PBEsol gives O3-NaCoO₂ (space group R3̄m) an entropy at 298.15 K of 60.24 J/(mol K). PET-OMAD-S (machine-learned potential) gives ordered In₀.₅Al₀.₅N (space group R3m) an entropy at 298.15 K of 33.40 J/(mol K). PBEsol predicts that hexagonal VB₂ (at 5 GPa) has an entropy at 298.15 K of 29.607 J/(mol K). Experimentally, VB2 (P6/mmm) at ambient pressure has a standard entropy of 30.12 J/(mol K) (298.15 K). PBEsol gives hcp Re (space group P6₃/mmc) an entropy at 298.15 K of 36.55 J/(mol K). When it is measured, the standard entropy is 36.9 J/(mol K) (298.15 K, evaluated compilation).